Calculated properties

Calculations on Mn2NbZrGe2 (space group P4mm, #99) with DFT (r2SCAN) yield an E_form of -0.51 eV per atom.

With DFT (r2SCAN), we obtain for USc3Ba4O12 (space group Im-3m, #229) an E_form of -3.39 eV per atom.

Calculations on Cu2BaO4 (space group I41/a, #88) with r²SCANh yield an E_form of -1.36 eV per atom.

Calculations on Au2PdY3 (space group P4/mmm, #123) with DFT (r2SCAN) yield an E_form of -0.90 eV per atom.

With SG4, we obtain for KNa2GaH6 (space group Fm-3m) an E_form of 0.11 eV per atom.

Calculations on BaAgIn2 (space group R3m) with hybrid DFT (HSE06) yield an E_form of -0.36 eV per atom.

Calculations on Rb2CdThO4 (space group P2/m) with DFT (r2SCAN) yield an E_form of -2.33 eV per atom.

With r²SCAN+rVV10, we obtain for ZnIBr (space group Ima2, #46) an E_form of -0.81 eV per atom.

Calculations on AgZrO3 (space group P21) with DFT (r2SCAN) yield an E_form of -2.28 eV per atom.

With DFT (r2SCAN), we obtain for a random alloy of Zr0.938Nb0.062O2 (space group P21/c) an E_form of -3.67 eV per atom.

Calculations on KSiF6 (space group R-3m, #166) with DFT (r2SCAN) yield an E_form of -2.92 eV per atom.

With r²SCAN+rVV10, we obtain for SnAg4Li4 (space group I4/mmm, #139) an E_form of -0.20 eV per atom.

With DFT (r2SCAN), we obtain for a random alloy of Gd3Nb0.5Sb0.5O7 (space group Cmcm) (remark: The cell didn't keep the structure that is given, since the atoms of one kind of site moved 0.18 Å together, so its values are those of a distorted form) an E_form of -3.36 eV per atom.

With DFT (r2SCAN), we obtain for FeNbTi3 (space group C2/m, #12) an E_form of -0.03 eV per atom.

With DFT (r2SCAN), we obtain for Mn2ZnGa (space group I4/mmm) an E_form of -0.16 eV per atom.

With DFT (PBEsol), we obtain for NaLiSeO4 (space group I-4) an E_form of -1.44 eV per atom.

With r²SCAN+U, we obtain for Fe2La2BaO7 (space group I4/mmm, #139) an E_form of -2.89 eV per atom.

Calculations on MgLiH3 (space group R3c, #161) with MACE-MPA-0 (machine-learned potential) yield an E_form of -0.33 eV per atom.

With DFT (r2SCAN), we obtain for Fe8NbHf3 (space group R3m, #160) an E_form of -0.19 eV per atom.

Calculations on CuInLa2Si2 (space group P-6m2, #187) with hybrid DFT (HSE06) yield an E_form of -0.62 eV per atom.

Calculations on Cr4Mn5 (space group I4/mmm) with DFT (r2SCAN) yield an E_form of 0.03 eV per atom.

With r²SCAN+U, we obtain for VNiMg30O32 (space group P4/mmm, #123) an E_form of -2.96 eV per atom.

With r²SCAN+rVV10, we obtain for Tl3BrF2 (space group P21/m, #11) an E_form of -1.55 eV per atom.

In the lab, TiCo2Si (Fm-3m) shows a formation enthalpy of -245.6 kJ/mol (powder, 298 K, high-temperature direct synthesis calorimetry). With MS2, we obtain for TiCo2Si (space group Fm-3m, #225) an E_form of -0.68 eV per atom.

Calculations on Bi3Cd2Ca2K4Sb (space group Fmm2, #42) with PET-MAD-S 1.6 (machine-learned potential) yield an E_form of -0.74 eV per atom.

With DFT (PBEsol), we obtain for CsSeO4 (space group P-1, #2) an E_form of -1.02 eV per atom.

With DFT (LDA), we obtain for ZnCuCdAu (space group F-43m, #216) an E_form of -0.09 eV per atom.

With DFT (r2SCAN), we obtain for BaPd3Ge (space group Imma) an E_form of -0.65 eV per atom.

With hybrid DFT (HSE06), we obtain for InGa5BSb7 (space group R3m) an E_form of -0.06 eV per atom.

In experiments on ScB2 (P6/mmm), the formation enthalpy is -63.3 kcal/mol (298 K). With r²SCAN+D4, we obtain for AlB2-type scandium diboride an E_form of -0.94 eV per atom.

Calculations on LaLi2S3 (space group P-3m1, #164) with PET-OMat-S (machine-learned potential) yield an E_form of -1.37 eV per atom.

In the lab, TiAl3 (I4/mmm) shows a formation enthalpy of -147.7 kJ/mol, or -0.3827 eV/atom (298 K, direct reaction calorimetry). With r²SCAN+D3, we obtain for D022 titanium trialuminide (space group I4/mmm, #139) an E_form of -0.43 eV per atom.